1. ZnGa2SiAs4 (P-42m): r²SCAN+rVV10 volume 21.9 Å³/atom
2. KNi4S4 (I4/m): r²SCAN volume 16.5 Å³/atom
3. bismuth(III) iodide (P-3), (0001) in-plane biaxial strain of +1.2%: PBE+D3(BJ) volume 46.1 Å³/atom [experimental value: unstrained BiI3 (P-3): volume 41.94 Å³/atom (diffraction)]
4. wurtzite zinc monoxide, (0001) in-plane biaxial strain of -1.6%: rigid-ion Morse (force field) volume 11.5 Å³/atom [experimental value: unstrained ZnO (P63mc): volume 11.90 Å³/atom (293 K, diffraction)]